First-principles data

When MgIrPdGa (F4̄3m) is calculated with DFT-r2SCAN, the calculated energy gap is 0.00 eV.
When La₂BiO₂ (I4/mmm) is calculated with vdW-DF, the enthalpy of formation is -2.85 eV per atom.
We ran DFT-HSE06 on Ru migration by the interstitial mechanism in SiGe (F-43m) (ordered zinc-blende, charge 0, unpaired electrons: 2) (remark: The search reached its limit of time before it had tried every likely hop, so a lower path is likelier than usual) and found that its migration energy (E_m) for three-dimensional transport is 1.11 eV.
We ran MS-PBEl on Ta₂Li (P2₁/m) (at 10 GPa) (remark: doubtful: the cell isn't fully relaxed) and found that its V/N is 15.8 Å³/atom.
We ran r²SCAN+rVV10 on C₂H₂N₈O₃Pb (C2/c) and found that its calculated lowest direct bandgap including spin-orbit interaction is 3.29 eV.
We ran r²SCAN+U on Ba₂CoRuO₆ (C2/m) and found that its enthalpy of formation is -2.13 eV per atom.
When Rb2PdF4 (P4/mmm) is calculated with DFT-r2SCAN, the constant-volume specific heat capacity at 298 K is 0.442 J/g·K.
We ran BEEF-vdW on TaS₂ (P6̄m2) (on the lattice of TaSe2) and found that its N(E) within ~0.4 eV of E_F is 0.678 states/eV per atom.
When FrLa₂F₇ (Cmmm) is calculated with DFT-r2SCAN, the hole mass along the a-axis is 0.99 m0 and the hole effective mass along b is 10 m0.
We ran DFT-r2SCAN on SrIrGe₃ (I4mm) and found that its reflectance dip wavelength is 460 nm and its dip reflectivity R_dip is 42 %.
When AsSe (Pmma) is calculated with r²SCAN+rVV10, the hyperbolic bandwidth is 1.69 eV and the absorptive part ε_2 of the interband dielectric function averaged from 800 to 2500 nm is 0.36.
When Ti3SiO (Cmcm) is calculated with DFT-r2SCAN, the maximum phonon wavenumber is 534 cm^-1, the DOS-weighted average phonon frequency ω_av is 308 cm^-1, the Debye temperature θ_D from the average phonon frequency is 591 K, the max. phononic bandgap width is 33 cm^-1, the phonon zero-point energy E_ZP is 57.3 meV per atom and the constant-volume specific heat capacity at 298 K is 0.548 J/g·K.
We ran PBEsol+DMFT on an Ir atom occupying a Sr lattice site (IrSr) in infinite-layer SrCuO₂ (P4/mmm) (1 in 8) and found that its largest long-lived d-shell local moment in the paramagnetic state is 0.047 Bohr magnetons and its largest instantaneous d-electron local moment is 0.579 Bohr magnetons.
When LiPbMnO₄ (Imma) is calculated with r²SCAN+U, the Bader volume averaged over Li sites is 3.6 Å³, the Bader volume averaged over Pb sites is 13.9 Å³, the Bader volume averaged over Mn sites is 8.2 Å³ and the Bader volume averaged over O sites is 15.4 Å³.
When Zr2CoPt (Amm2) is calculated with DFT-r2SCAN, the Zr-4d N(E_F) per eV per Zr atom is 0.79, the Co-3d N(E_F) per eV per Co atom is 0.42 and the Pt-5d N(E_F) per eV per Pt atom is 0.13.
When K₂Na₂Sb₂F₁₀·3H₂O (Cmcm) is calculated with r²SCAN + spin-orbit coupling, the SOC-induced valence-band spin splitting is 0.00 meV, the spin-splitting parameter α of the valence band is 0.00 eV Å, the conduction-band spin splitting Δ_c is 0.00 meV and the CB spin-splitting coefficient α is 0.00 eV Å.
When La₃Ni₄Sb₄ (Immm) is calculated with DFT-r2SCAN, the per-atom electron population of the occupied Sb(5s) states is 1.5, the occupied Sb 5s band center relative to the Fermi level is -10.00 eV, the per-atom electron population of the occupied Sb(5p) states is 3.6 and the occupied Sb 5p band center relative to the Fermi level is -3.42 eV.
We ran r²SCAN+rVV10 with HSE06 band edges on an In atom occupying a Cd lattice site (InCd) in CdZnSe₂ (P3m1) (in the growth that favours it most) and found that its defect formation energy at mid-gap is -0.29 eV.
When CaCo₂B₂ (Fddd) is calculated with DFT-r2SCAN, the mean net atomic charge of Ca from Bader analysis is 1.41 e, the mean net atomic charge of Co from Bader analysis is -0.24 e and the mean net atomic charge of B from Bader analysis is -0.46 e.
We ran DFT-r2SCAN on alpha-Na₂IrO₃ and found that its cohesive energy including spin-orbit coupling is 4.24 eV per atom.
We ran r²SCAN+rVV10 on C₁₂H₆Cl₄ (C2/c) and found that its energy above hull (E_hull) is 207 meV per atom, its energy of cohesion is 5.13 eV per atom and its crystal density is 1.74 g/cc.
When Mo₃Rh₂Pt (P4/mmm) is calculated with SevenNet-0 (machine-learned potential), the arithmetic mean of the Voigt and Reuss shear moduli is 55.45 GPa, the polycrystalline Young's modulus (Hill) is 156.2 GPa, the stiffness matrix element C11 is 404.4 GPa, the stiffness matrix element C12 is 172.2 GPa, the stiffness matrix element C13 is 264.4 GPa and the stiffness matrix element C33 is 361.4 GPa.
We ran r²SCAN+rVV10 on C₅H₉NO₆S (P1̄) and found that its electron effective mass m* is 6.90 m0.
We ran revPBE+D3 on BaCuSF (P4/nmm) and found that its lattice constant a is 4.053 Å and its cell length c is 9.029 Å. In the lab, it shows a = 4.123, c = 9.033 Å.
We ran WC on NaMgAsO4 (I-4) and found that its electron effective mass m* is 0.49 m0.
When amorphous Si54C27H19 at 2.405 g/cm³ is calculated with r²SCAN with HSE06's shift (remark: a learned potential made the glass; this method failed a lab check: refractive index), the index of refraction at 633 nm is 3.152.
When CsKSiO₃ (P1̄) is calculated with DFT-r2SCAN, the per-atom electron population of the occupied Cs(5p) states is 5.9, the occupied Cs 5p band center relative to the valence band maximum is -6.95 eV, the per-atom electron population of the occupied K(3p) states is 6.0, the occupied K 3p band center relative to the valence band maximum is -11.99 eV, the per-atom electron population of the occupied Si(3p) states is 0.9 and the occupied Si 3p band center relative to the valence band maximum is -3.51 eV.
We ran HSEsol on ilmenite NaBiO₃ (R3̄) and found that its calculated smallest direct band-gap energy E_g,dir is 2.95 eV.
When Zr on Sc's site in CaSc2TiO6 (R3) (site 3a at 0 0 0.22) is calculated with DFT-HSE06 (remark: further charges may be stable), the (0/1+) defect level above the top of the valence band is 4.18 eV and the (0/1+) defect level below the bottom of the conduction band is 1.03 eV.
When HgCd₄Te₅ (R3m) is calculated with DFT-HSE06, the calculated energy gap is 1.03 eV. When HgCd4Te5 (alloy, F-43m) is measured, the band gap is 1.05 eV (300 K, optical transmission).
We ran r²SCAN+D3(BJ) on Ti2SSeTe2 (P3m1) (on the lattice of Hf2SSeTe2) and found that its softest optical mode frequency at q = 0 (negative if unstable) is 10.87 cm^-1.
We ran HSE06 + spin-orbit coupling on holes in hexagonal Ge2Sb2Te5 (P-3m1) and found that its thermopower at 900 K for a doping level of 1e+18 cm⁻³ is -2 uV/K, its thermopower at 900 K for a doping level of 1e+19 cm⁻³ is 6 uV/K, its thermopower at 900 K for a doping level of 1e+20 cm⁻³ is 62 uV/K and its thermopower at 900 K for a doping level of 1e+21 cm⁻³ is 33 uV/K.